Computed values

We ran PET-MAD-S 1.6 (machine-learned potential) on NbWTiC3 (P3m1) and found that its lowest optical phonon at the zone centre (negative if imaginary) is 89.31 cm⁻¹.
When Ga2In3Sb5 (C2, #5) is calculated with SevenNet-l3i5 (machine-learned potential), the lowest optical phonon at the zone centre (negative if imaginary) is 43.95 cm⁻¹.
When hafnon (hafnium(IV) silicate) is calculated with r2SCAN, the lowest optical phonon at the zone centre (negative if imaginary) is 144.4 cm⁻¹, the mean electronic relative permittivity is 3.707, the long-wavelength refractive index (mean over directions) is 1.925 and the birefringence (extraordinary less ordinary index) is 0.053. Measurements on HfSiO4 (phase not stated) find an electronic permittivity of 3.8.
We ran PET-MAD-S 1.6 (machine-learned potential) on Zn8S5Te3 (P3m1, #156) and found that its lowest optical phonon at the zone centre (negative if imaginary) is 26.47 cm⁻¹, its mean lattice thermal conductivity at 300 K is 9.148 W/(m K), its lattice thermal conductivity across the c axis at 300 K is 10.52 W/(m K), its lattice thermal conductivity along the c axis at 300 K is 6.406 W/(m K) and its mean lattice thermal conductivity at 300 K with a single isotope of each element is 9.490 W/(m K).
When B4PAsSb2 (R3m, #160) (uniaxial strain ∥ [11-20]: +0.5%) is calculated with r2SCAN, the lowest optical phonon at the zone centre (negative if imaginary) is 82.45 cm⁻¹.
We ran r2SCAN+D3(BJ) on Sb3InSe2S2Te2 (Cm) (on the lattice of Sb3GaSe2S2Te2) and found that its lowest optical phonon at the zone centre (negative if imaginary) is 38.91 cm⁻¹.
We ran PBEsol on Cu2NiMn (I-4m2, #119) and found that its lowest optical phonon at the zone centre (negative if imaginary) is 187.5 cm⁻¹.
We ran PBEsol on Mo3Nb (Immm, #71) and found that its lowest optical phonon at the zone centre (negative if imaginary) is 178.8 cm⁻¹, its electron-phonon coupling constant λ is 0.279 and its electrons' mean free path at 300 K is 17.57 nm.
We ran HSE06 on TiHf5S6 (P-62m, #189) (+1% (0001) biaxial strain) and found that its lowest optical phonon at the zone centre (negative if imaginary) is 128.5 cm⁻¹.
We ran PBEsol on VTiGe (P-62m) and found that its lowest optical phonon at the zone centre (negative if imaginary) is -93.34 cm⁻¹.
We ran r2SCAN on IrHfLiGe (F-43m, #216) and found that its lowest optical phonon at the zone centre (negative if imaginary) is 161.3 cm⁻¹, its mean electronic relative permittivity is 15.49, its long-wavelength refractive index (mean over directions) is 3.935 and its birefringence (extraordinary less ordinary index) is 0.000.
We ran rVV10 on Al2SeSBr2 (P-1, #2) (using the Al2SeSCl2 cell parameters) and found that its lowest optical phonon at the zone centre (negative if imaginary) is 49.99 cm⁻¹.
When Hg6Se5Te (P3m1, #156) is calculated with r2SCAN, the lowest optical phonon at the zone centre (negative if imaginary) is 14.36 cm⁻¹.
When In4Pt3 (Cmmm, #65) is calculated with PBEsol, the lowest optical phonon at the zone centre (negative if imaginary) is 53.54 cm⁻¹, the electron-phonon coupling constant λ is 0.336 and the electrons' mean free path at 300 K is 11.60 nm.
When rocksalt indium monoarsenide (+2% (001) biaxial strain, out-of-plane dimension fixed) is calculated with r2SCAN, the lowest optical phonon at the zone centre (negative if imaginary) is 83.79 cm⁻¹.
When PtFrF6 (R-3m, #166) (+1% (0001) biaxial strain) is calculated with PBEsol, the lowest optical phonon at the zone centre (negative if imaginary) is 36.77 cm⁻¹.
When vanadium(IV) selenide (P63/mmc, #194) (using the VS2 cell parameters) is calculated with BEEF-vdW, the lowest optical phonon at the zone centre (negative if imaginary) is 21.82 cm⁻¹.
When Zr2Pt2GeSn (R3m, #160) is calculated with SevenNet-0 (machine-learned potential), the lowest optical phonon at the zone centre (negative if imaginary) is 47.19 cm⁻¹.
When Pt3NbS8 (P-3m1, #164) (using the NbSn3S8 cell parameters) is calculated with rVV10, the lowest optical phonon at the zone centre (negative if imaginary) is -80.69 cm⁻¹.
We ran r2SCAN on SnSi7 (Cm, #8) and found that its lowest optical phonon at the zone centre (negative if imaginary) is 77.06 cm⁻¹.
When In2Ga2P3Sb (Amm2) is calculated with PBEsol, the lowest optical phonon at the zone centre (negative if imaginary) is 28.80 cm⁻¹.
When AlAgZr (P-6m2, #187) (uniaxial strain ∥ [0001]: -1.5%) is calculated with r2SCAN, the lowest optical phonon at the zone centre (negative if imaginary) is 110.4 cm⁻¹.
When bromellite (beryllium monoxide) (+1.8% shear deformation between [11-20] and [0001]) is calculated with PBEsol, the lowest optical phonon at the zone centre (negative if imaginary) is 323.4 cm⁻¹, the mean lattice thermal conductivity at 300 K is 359.7 W/(m K), the lattice thermal conductivity across the c axis at 300 K is 359.2 W/(m K), the lattice thermal conductivity along the c axis at 300 K is 360.6 W/(m K) and the mean lattice thermal conductivity at 300 K with a single isotope of each element is 367.3 W/(m K). As measured, unstrained BeO (P63mc) has a thermal conductivity of 370 W/(m K) (300 K). As measured, unstrained BeO (alpha, P63mc) has a thermal conductivity of 2.72 W/(cm K), or 272 W/(m K) (300 K). As measured, unstrained BeO (bromellite, P63mc) has a thermal conductivity of 370 W/(m K) (in the basal plane).
When BiCu4Pd (F-43m, #216) (using the PdCu4Sb cell parameters) is calculated with PBEsol, the lowest optical phonon at the zone centre (negative if imaginary) is 71.74 cm⁻¹.
When Zn4CuY (R3m, #160) is calculated with r2SCAN, the lowest optical phonon at the zone centre (negative if imaginary) is 74.05 cm⁻¹.
We ran r2SCAN on ZnFeRuTa (F-43m, #216) and found that its lowest optical phonon at the zone centre (negative if imaginary) is 163.2 cm⁻¹.
When dicobalt silicide (Fm-3m, #225) (using the Ir2Si cell parameters) is calculated with HSE06 (remark: doubtful), the lowest optical phonon at the zone centre (negative if imaginary) is 160.3 cm⁻¹.
When Zr2SnS5Se (P3m1) is calculated with HSE06+D3(BJ), the lowest optical phonon at the zone centre (negative if imaginary) is 29.66 cm⁻¹.
When Na2NiO2 (P-3m1) is calculated with vdW-DF, the lowest optical phonon at the zone centre (negative if imaginary) is 100.1 cm⁻¹.
We ran LDA on magnesium telluride (R-3m, #166) (+1% (0001) biaxial strain) and found that its lowest optical phonon at the zone centre (negative if imaginary) is 63.54 cm⁻¹.
We ran PET-OMAD-S (machine-learned potential) on VZr2B4 (Immm, #71) and found that its lowest optical phonon at the zone centre (negative if imaginary) is 180.4 cm⁻¹.
When B20 AlPt (-1.6% (111) biaxial strain) is calculated with PBEsol, the lowest optical phonon at the zone centre (negative if imaginary) is 102.5 cm⁻¹.